Simulation summary

Experimentally, Co1 Ge1 Mn1 Rh1 (LiMgPdSn-type (Y-type) cubic Heusler, F-43m) has a = 5.89 Å (300 K, powder XRD). According to DFT (PBEsol), Co1 Ge1 Mn1 Rh1 [#216] (+1% uniaxial strain along [111]) has a lattice constant a of 5.857 Å, a density of 9.569 g/cm³, a mean distance to the nearest neighbour of 2.527 Å, a shortest distance from Ge to its first shell of neighbours of 2.525 Å, a longest distance from Ge to its first shell of neighbours of 2.569 Å and a mean transverse strain of -0.282 %.
According to r2SCAN meta-GGA, SrCo4In2Ge4 [I-42m] has a shear modulus of 79.1 GPa, a Young's modulus of 194 GPa, a Poisson ratio of 0.23, a density of 7.67 g/cm³, a hydrostatic bulk modulus of 120 GPa and a universal anisotropy index of 0.15.
At the PBEsol+SOC level, Co1 Mn2 Zn1 [#99] shows a net magnetic moment of 1.68 μB/atom.
According to r2SCAN meta-GGA, a (11-20) slab of CuPt-ordered Ga<sub>2</sub>AsP (terminated by Ga<sub>2</sub>AsP over Ga<sub>2</sub>AsP, from the bulk band edges) has a surface ionization energy of 5.20 eV.
According to r2SCAN meta-GGA, La4 Si1 Sn2 [#12] has a mean Bader charge (La) of 1.27 e, a mean Bader charge (Sn) of -1.58 e and a mean Bader charge (Si) of -1.90 e.
At the r2SCAN meta-GGA level, N2 O5 Zr4 [#15] shows a volume of 12.0 Å³/atom.
According to r2SCAN+U, Ir1 Nb1 O16 Ti6 [#5] has a net magnetic moment of 0.00 μB/atom.
At the DFT (PBEsol) level, Li3PSSe3 [Cm] shows a density of 3.087 g/cm³, a mean distance to the nearest neighbour of 2.256 Å, a lattice constant a of 8.245 Å, a lattice constant b of 8.295 Å, a lattice constant c of 6.465 Å and a β of the conventional cell of 128.7 °.